Computed values

compound  space group  case  method  remark  result  observed
CsK2AuO2  Pnnm, #58  temperature: 300  Boltzmann equation in r²SCAN  -  mean lattice thermal conductivity at 300 K by the Boltzmann equation in r2SCAN 0.82 W/(m K)  -
wurtzite CdSe  -  at a pressure of 0.5 GPa  DFT (PBEsol)  -  calculated band gap 0.6 eV  CdSe (P63mc) at ambient pressure: band gap = 1.7 eV (300 K)
Bi2Te3  R-3m, #166  free-standing 2D crystal, 2 ML  r²SCAN+rVV10  -  cleavage energy 0.3 J/m2  -
TaTe3  P2_1/m, #11  -  r²SCAN+D4  -  net moment 0.0 μB/atom  -
TlAgI2  I4/mcm, #140  -  hybrid DFT (HSE06)  -  calculated band gap 2.0 eV  -
(010)-oriented NiAl3 surface  P2_1/m, #11  film 8.6 angstroms in thickness  WC  -  work function 4.3 eV  -
K2TeO3  R3, #146  -  r²SCAN+rVV10  -  density 3.48 g/cm³; cohesive energy 3.73 eV/atom  -
In2GaSe4  -  sheet, two layers, turned 180°, Se over In  rev-vdW-DF2  -  density of states within about 0.2 eV of the Fermi level 0.442 states/eV per atom  -
HfO2: the (−111) surface of monoclinic HfO2 with 5 F and 1 H added, and 2 O removed, structure 5d88cf  -  -  Ours   (PBEsol)  -  energy from the start -0.41 eV  -
Ti2InC MAX phase  -  at a pressure of 7.5 GPa  DFT (PBEsol)  -  lattice constant a 3.061 Å; lattice constant c 13.78 Å; density 6.611 g/cm³; mean distance to the nearest neighbour 2.296 Å; shortest distance from In to its first shell of neighbours 2.934 Å; longest distance from In to its first shell of neighbours 3.061 Å  Ti2InC (MAX phase, P63/mmc) at ambient pressure: a = 3.13, c = 14.06 Å; Ti2InC (P63/mmc) at ambient pressure: density = 6.2 g/cm³ (theoretical density from lattice parameters)
RhPo2  Pa-3  -  PBEsol with the coupling to phonons  -  Sommerfeld coefficient γ 9.16 mJ/(mol K²)  -
WTiN  R3m, #160  -  SevenNet-l3i5 (machine-learned potential)  -  lowest optical phonon at the zone centre (negative if imaginary) 131.4 cm⁻¹  -
fcc Ca  -  -  DFT (PBE)  -  bulk modulus 17 GPa  bulk modulus = 17.16 GPa (298 K)
TaNiGe  Pnma, #62  element: Ge  r²SCAN, harmonic  -  lowest optical phonon at Γ (negative if imaginary) by r2SCAN 69 cm⁻¹; highest phonon at Γ without the LO shift by r2SCAN 305 cm⁻¹; lowest phonon among the waves that double the cell (negative if imaginary) by r2SCAN 53 cm⁻¹; most imaginary phonon (negative, or 0 if there is none) by r2SCAN 0 cm⁻¹; top of the phonon spectrum by r2SCAN 308 cm⁻¹; mean phonon frequency by r2SCAN 183 cm⁻¹  -
Cu3Au-type TiPt3  -  -  DFT (PBEsol)  -  volume 15 Å³/atom  volume = 14.80 Å³/atom (diffraction)
NbP  I41md  (110) surface, 10.5 Å film  optB88-vdW  doubtful: it includes the strain energy of another functional's geometry  surface energy 2.3 J/m2  -
Zn2FeTaO6  R3, #146  -  r²SCAN+U  -  calculated least direct gap 2.78 eV  -
antifluorite Na2S  Fm-3m  at 8 GPa  DFT (PBEsol)  doubtful  hole mass (harmonic mean over directions) 0.950 m_e  -
RuO2  P4_2/mnm, #136  -  GFN1-xTB (tight binding)  -  volume 11 Å³/atom  volume = 10.46 Å³/atom (diffraction)
WV2  Fd-3m  -  PET-MAD-S 1.6 (machine-learned potential)  -  lowest optical phonon at the zone centre (negative if imaginary) 126.3 cm⁻¹  -
defect chalcopyrite CdAl2S4  -  H_i center  the study of a defect (r²SCAN, against HSE06's band edges)  -  defect's formation energy in mid-gap, under the growth that favours it 1.19 eV  -
NaCl-type BaTe  -  ε_[001] = -0.75%, uniaxial  DFT (LDA)  -  calculated smallest direct gap 1.753 eV  -
NiFeOF3  P2_1, #4  -  r²SCAN+rVV10  -  energy of formation -2.2 eV/atom  -
zinc-blende SiGe  -  (001) in-plane biaxial strain of -2.4%  DFT (r2SCAN)  -  calculated band gap 0.5 eV  Si0.5Ge0.5 (alloy, amorphous): optical gap = 1.43 eV (film, hydrogenated a-Si,Ge:H, about 50 at.% Ge, magnetron sputtered, Tauc plot)
WO3  P6, #168  -  DFT (r2SCAN)  -  volume 20 Å³/atom  WO3 (P21/c): volume = 13.22 Å³/atom (diffraction)
CaBiO2Br  Cmcm, #63  -  hybrid DFT (HSE06)  -  electronic permittivity 4.09; lowest optical vibration at Γ 47 cm⁻¹; highest vibration at Γ, with the longitudinal shift 603 cm⁻¹  -
K2MoO4  Fd-3m  -  DFT (PBEsol)  -  volume 17 Å³/atom  K2MoO4 (C2/m): volume = 18.21 Å³/atom (diffraction)
Ir2Be2Si  I4/mmm, #139  -  DFT (r2SCAN)  -  net moment 0.0 μB/atom  -
LaCuSe2  P2_1/c, #14  -  DFT (r2SCAN)  -  net moment 0.0 μB/atom  -
Al  Fm-3m  at 15 GPa  MACE-MPA-0 (machine-learned potential)  -  volume 14 Å³/atom  Al (Fm-3m) at ambient pressure: volume = 16.60 Å³/atom (diffraction)
ceria (CeO2)  Fm-3m  -1% biaxial strain in the (001) plane  PBEsol+D3  -  calculated smallest direct gap 2.034 eV  unstrained CeO2 (cubic fluorite, Fm-3m): smallest direct gap = 3.27 eV (powder, UV-vis absorption)
MoSiC2  P-4m2, #115  -  DFT (PBEsol)  without LO-TO splitting  top optical phonon 702 cm-1  -